Simulation summary

Compound & Space group & Case & Functional & Remark & Result & observed \\
\hline
Al3 Co2 Fe1 Ni2 & Pn$\bar{3}$m & - & r2SCAN meta-GGA & - & max. atomic moment 3.14 μ_B; J$_s$ 0.86 T; absolute value of the spin polarization at E$_F$ 38 %; energy of the lowest non-ferromagnetic order relative to the ferromagnetic state 71 meV per magnetic atom & - \\
Al2 Re1 Tc1 Th2 & Cm & - & r2SCAN+rVV10 & - & mass per unit volume 11.21 g/cm3; energy relative to the most stable decomposition products 41 meV per atom; cohesive energy of the solid 6.14 eV atom⁻¹; electronic density of states at the Fermi level N(E$_F$) 0.74 per eV per atom & - \\
K1 Te2 Tl1 & I$\bar{4}$ & - & DFT (PBEsol) & - & mass per unit volume 6.30 g/cm3; electronic density of states at the Fermi level N(E$_F$) 0.29 per eV per atom & - \\
Bi in +1.5% strained Si(001) in the presence of Sb (Δμ = −0.46 eV) & - & - & LDA & - & surface formation energy 0.908 J/m^2; clearing chemical potential -0.933 eV; average surface stress 0.198 N/m; chemical-potential margin to the nearest phase boundary 0.47 eV; segregation energy ΔE$_{seg}$ -1.67 eV & - \\
Li2 N2 Zr1 & P$\bar{3}$m1 & +0.8% biaxial strain parallel to (0001) & DFT (PBEsol) & - & cell volume per atom 10 Å^3/atom & - \\
Ni1 Sb1 Te1 & P2$_1$3 & - & r2SCAN meta-GGA & - & cell volume per atom 21 Å^3/atom & - \\
Bi2 Te3 & R$\bar{3}$m & atomically thin sheet, N = 2 layers & r2SCAN+D4 & - & energy of cleavage 0.2 J/m^2 & - \\
CrNi6Si & P4/mmm & - & r2SCAN meta-GGA & - & max. atomic moment 2.62 μ_B; J$_s$ 0.00 T; absolute value of the spin polarization at E$_F$ 0.0 %; energy of the lowest non-ferromagnetic order relative to the ferromagnetic state -17 meV per magnetic atom & - \\
Cs2LiLaF6 & Fm-3m & - & DFT (PBEsol) & - & ε$_s$ 12 & - \\
F2 Na8 Te3 & I$\bar{4}$m2 & - & r2SCAN meta-GGA & - & cell volume per atom 23 Å^3/atom & - \\
Pt1 Ra2 & P$\bar{3}$m1 & - & PBEsol with the coupling to phonons & - & Sommerfeld coefficient 3.02 mJ/(mol K²) & - \\
monoclinic RbH$_2$PO$_4$ & P2$_1$/m & - & r2SCAN+rVV10 & - & cell volume per atom 13 Å^3/atom & volume 13.58 Å³/atom (diffraction) \\
Li1 Mg2 Mn1 O4 & C2/m & - & DFT (PBE) & - & net magnetization 0.5 μB per atom & - \\
InBGe & P63/mmc & - & SCAN & - & theoretical E$_{gap}$ 0.0 eV & - \\
Cu1 Zn1 & Pmma & - & BLYP & without LO-TO splitting & maximum zone-center phonon frequency (no LO-TO splitting) 232 cm-1 & - \\
Li1 N2 Ta1 & P6$_3$/mmc & nonmagnetic calculation & r2SCAN meta-GGA & - & mass per unit volume 8.67 g/cm3; cohesive energy of the solid 5.69 eV atom⁻¹; electronic density of states at the Fermi level N(E$_F$) 0.25 per eV per atom & - \\